* orthorhombic CaPtSc2O5 (Cmcm): r²SCAN density 5.89 g/cm³, energy above competing phases 317 meV/atom, cohesive energy 6.02 eV/atom
* monoclinic CuSnF8 (C2/m): optB86b-vdW density 4.34 g/cm³, energy above competing phases 67 meV/atom
* orthorhombic AgGaTeSe (Pmm2): r²SCAN formation energy -0.4 eV per atom
* Sr2CuFeO5 (Pmmm), neutral O vacancy, O-rich: r2SCAN+U formation energy 1.7 eV
* rhombohedral B6P (R-3m), at a pressure of 3 GPa: GGA-PBE lowest optical phonon at the zone centre (negative if imaginary) 328.8 cm⁻¹
* hexagonal Lu3Ru9Be2B4 (P6/mmm): r²SCAN density 10.42 g/cm³, cohesive energy 6.08 eV/atom, states at Fermi level 0.81 per eV per atom
* AlSb/Ga3InSb4 heterostructure with a cation-first interface and +0% strain in Ga3InSb4: GGA-PBEsol size of the barrier's strain 0.905 %
* rock-salt RbBr (Fm-3m): LDA theoretical smallest direct gap 4.181 eV [observed: band gap = 7.4 eV (rocksalt)]
* 1T-VTe2 (P-3m1), ultrathin sheet, layer number N = 1: PBE+D3(BJ) density of states within about 0.2 eV of the Fermi level 0.629 states/eV per atom, spin polarisation near the Fermi level -20.46 %, largest spin moment on one atom 0.686 μB
* tetragonal Ta2VRe (P4/mmm): r²SCAN density 15.55 g/cm³, cohesive energy 7.33 eV/atom, states at Fermi level 1.00 per eV per atom
* hexagonal Th3RhIr2P3 (P63/mmc): r²SCAN volume 20 Å³ per atom
* Mg2Cd (Cmcm): GGA-PBEsol product of λ and the phonons' mean square energy 93 meV², logarithmic mean energy of the phonons that couple 13.2 meV
* triclinic C5H2NBrCl4 (P1): r2SCAN+rVV10 lattice energy 102.8 kJ/mol
* trigonal Ti2NbS6 (P-3m1): r²SCAN net magnetic moment 0.0 μB per atom
* Sb3O5F3 (P1): HSE theoretical least direct gap 4.32 eV
* tetragonal BaAu2S2 (I4/mmm): GGA-PBE volume 23 Å³ per atom [observed: BaAu2S2 (I41/amd): volume = 26.10 Å³/atom (293 K, diffraction)]
* rhombohedral TiVF6 (R-3): r2SCANh theoretical least direct gap 1.23 eV, density 3.17 g/cm³
* orthorhombic NaLaSnSe4 (Ama2): r2SCAN+rVV10 net magnetic moment 0.0 μB per atom
* Tl3As (Pm-3m): r²SCAN density 10.25 g/cm³, cohesive energy 2.19 eV/atom, states at Fermi level 0.615 per eV per atom
* Sc5Ta4N6 (P-3m1): r²SCAN density 9.00 g/cm³, energy above competing phases 38 meV/atom, cohesive energy 6.99 eV/atom, states at Fermi level 0.23 per eV per atom
* K2Cu2GeS4 (C222): HSE theoretical least direct gap 2.17 eV
* LiLaBi2 (P4/nmm): r²SCAN net magnetic moment 0.0 μB per atom
* NaBeAs (P63/mmc): r²SCAN formation energy -0.5 eV per atom
* monoclinic Tl5SbO4 (P2/m): optB86b-vdW theoretical band gap 0.0 eV
* orthorhombic Na2TiAs2 (Ibam): HSE theoretical least direct gap 0.83 eV
* C14 Laves phase BaMg2: PET-OMAD-S (machine-learned potential) elastic constant C44 10.72 GPa, Poisson's ratio (Hill average) 0.285, longitudinal speed of sound in a polycrystal 3.290 km/s, transverse speed of sound in a polycrystal 1.804 km/s, elastic Debye temperature 187.8 K
* cubic Tl2SiCl6 (Fm-3m): r2SCAN+rVV10 net magnetic moment 0.0 μB per atom
* hexagonal Be3TaN3 (P-6m2): GGA-PBE density 7.41 g/cm³, energy above competing phases 30 meV/atom, cohesive energy 6.07 eV/atom
* Na3Y(BO3)2 (P21/c): r²SCAN density 3.19 g/cm³, energy above competing phases 27 meV/atom, cohesive energy 5.73 eV/atom
* triclinic Ca2Co3Fe2O10 (P1): r²SCAN formation energy -1.9 eV per atom
* WSi (Pm-3m): GGA-PBEsol density 12.65 g/cm³, mean distance to the nearest neighbour 2.624 Å, lattice constant a 3.030 Å, mean distance from the Si site to its 8 nearest neighbours 2.624 Å
* rhombohedral InGaNAs (R3m): LAK density of states within about 0.2 eV of the Fermi level 0.206 states/eV per atom